DFT results

Within r²SCAN shifted to the HSE06 gap, langasite-type Ba3Zn3(TeO6)(PO4)2 is found to have a refractive index at 589 nm (E ⊥ c) of 1.76 and a n_c(589 nm) of 1.77.

Within r²SCAN, Ca2IrGa2 (C2/c) is found to have a calcium 3d density of states at the Fermi energy per eV per calcium atom of 0.49, an iridium 5d density of states at the Fermi energy per eV per iridium atom of 0.48, a gallium 4s density of states at the Fermi energy per eV per gallium atom of 0.036 and a gallium 4p density of states at the Fermi energy per eV per gallium atom of 0.60.

LiGaO2 (I4_1/amd) was studied in evGW0@r²SCAN, where its calculated lowest direct bandgap equals 6.350 eV. Experiment gives LiGaO2 (Pna21) a band gap of 5.6 eV (powder, optical band gap).

Ga4AlP5 (R3m) was studied in r²SCAN, where its a equals 3.857 Å and its lattice parameter c equals 47.22 Å.

Within r²SCAN+rVV10 with HSE06 band edges, a cubic NaCl (100)/orthorhombic Rb2S3 (010) stack is found to have a band offset VBM(NaCl) − VBM(Rb2S3) of -3.34 eV and a band offset CBM(NaCl) − CBM(Rb2S3) of 0.947 eV.

Within r²SCAN, V3Mo2Fe (P4/mmm) is found to have a magnetization M of 0.00 μ_B/atom.

Within r²SCAN+rVV10, Sr3Ag2Bi3 (Cmcm) is found to have a reflectance at 450 nm of 48 %, a reflectance at 550 nm of 41 %, a reflectance at 633 nm of 41 % and a reflectance at 650 nm of 40 %.

Within HSE06, ordered MgTe0.75Se0.25 (P-4m2) is found to have a calculated E_g of 3.03 eV.

Within r²SCAN, ZnSe (001) contacted by HfN is found to have a specific interfacial energy of 0.65 J/m².

Rb2AuH5 (I4mm) was studied in PBEsol+D3, where its electron effective mass equals 0.97 m₀.

Bi2NiTcO6 (P2_1/c) was studied in r²SCAN+U, where its volume magnetization μ_0M equals 0.095 T.

Within r²SCAN+rVV10, K4La3AcSe8 (R-3m) is found to have a V_zz(La) of 3.87 ×10²¹ V/m², an asymmetry parameter η of the La EFG tensor of 0.25, an absolute value of the nuclear quadrupole coupling constant of lanthanum of 19.3 MHz, a highest ν_NQR(La) of 4.10 MHz, a V_zz(Ac) of 10.7 ×10²¹ V/m² and an asymmetry parameter η of the Ac EFG tensor of 0.00.

Within r²SCAN, Tutton salt K2Cu(SeO4)2·6H2O is found to have an n-type DOS effective mass of 15 m₀, a CB effective density of states at 300 K of 1.4e+21 per cm³, a spacing of the two lowest conduction bands in the spin channel of the CBM of 0.00 eV, a separation between E_c↑ and E_c↓ of 1.80 eV, a DOS effective mass m*_DOS (holes) of 16 m₀ and an effective density of states for holes at T = 300 K of 1.6e+21 per cm³.

Hydrogen at an interstitial site (H(i)) in CaMg2N2 (P-3m1) (defect formation energy minimized over growth conditions) was studied in r²SCAN with HSE06 band edges (remark: further charges may be stable), where its ΔE_f(q = +1) with the Fermi energy at the VBM equals -0.71 eV and its ΔE_f(q = -1) with the Fermi energy at the VBM equals 4.05 eV.

Within PBEsol, Nb2Ru2Al (C2/m) is found to have an average volume per atom of 16.0 Å3/atom.

ordered Ba0.25Sr0.75Te (Pm-3m) (at T = 300 K) was studied in r²SCAN+rVV10, where its frequency at 50% cumulative lattice thermal conductivity equals 51 cm-1 and its frequency at 90% cumulative lattice thermal conductivity equals 84 cm-1.

BaMoAsO6 (P312) was studied in PBEsol (remark: doubtful; without LO-TO splitting), where its highest optical phonon frequency at Γ equals 725 cm-1.

C6H12ClNO2 (P2_1) was studied in r²SCAN+rVV10, where its E_hull equals 109 meV per atom, its E_coh equals 4.35 eV atom⁻¹ and its mass per unit volume equals 1.44 g/cm^3.

Sm2MnRhO6 (P-1) was studied in r²SCAN (remark: 4f levels left out), where its calculated E_g equals 0.60 eV.

Within r²SCAN shifted to the HSE06 gap, Mg2V2O7 (C2/m) is found to have a long-wavelength refractive index of 2.06, an optical permittivity ε_opt of 4.23, a real part of the complex refractive index at 589 nm of 2.14, a static electronic birefringence of 0.026, a Δn at 589 nm of 0.011 and a V_d of 18.

Within HSE06, a pair made of substitutional sulfur on the carbon site and substitutional sulfur on the carbon site (S(C)–S(C)) in 4H-SiC (remark: S_C–S_C(+4) may not be converged; shallow levels aren't counted) is found to have a maximum stable charge of 4 e.

Within r²SCAN, FeNi5 (Amm2) is found to have an average Bader volume per Fe atom of 10.2 Å3 and an average Bader volume per Ni atom of 10.8 Å3.

Within N12, Y2Ni3ZnGe4 (P-4m2) (at 16 GPa) is found to have a density of states within about 0.2 eV of the Fermi energy of 0.324 states/eV per atom.

NaRa2O6Br (Fm-3m) (-0.5% (001) biaxial strain) was studied in PET-MAD-S 1.6+D3(BJ) (machine-learned potential), where its average volume per atom equals 13.9 Å3/atom.

CuRuTaO6 (Pc) was studied in r²SCAN+U, where its magnetization M equals 0.00 μ_B/atom.

SrZrO3 (Pnma) (uniaxially strained by -1.2% along [100]) was studied in PET-OMAD-S (machine-learned potential), where its average volume per atom equals 13.6 Å3/atom. As measured, unstrained SrZrO3 (Pnma) has a volume of 13.79 Å³/atom (diffraction).

SD-Li2PO2N was studied in r²SCAN, where its electron effective mass equals 0.60 m₀.

TlUCl5 (C2/c) was studied in r²SCAN+U, where its E_hull equals 32 meV per atom and its mass per unit volume equals 4.25 g/cm^3.

A vacancy on the nitrogen sublattice (V(N)) in La3ONS2 (C2/m) (defect formation energy minimized over growth conditions) was studied in r²SCAN with HSE06 band edges (remark: further charges may be stable), where its ΔE_f(q = +3) with the Fermi energy at the VBM equals -4.82 eV and its ΔE_f(q = +2) with the Fermi energy at the VBM equals -3.43 eV.

Cu2RuGa (P4/mmm) was studied in r²SCAN, where its ruthenium site moment equals 0.76 μB.

Within revPBE+D3, ScCu2 (I4/mmm) is found to have an a of 3.214 Å and a lattice parameter c of 8.198 Å.

Ba8Si6Bi (Pbcn) was studied in r²SCAN, where its average Bader volume per Ba atom equals 32.2 Å3, its average Bader volume per Si atom equals 33.8 Å3 and its average Bader volume per Bi atom equals 64.3 Å3.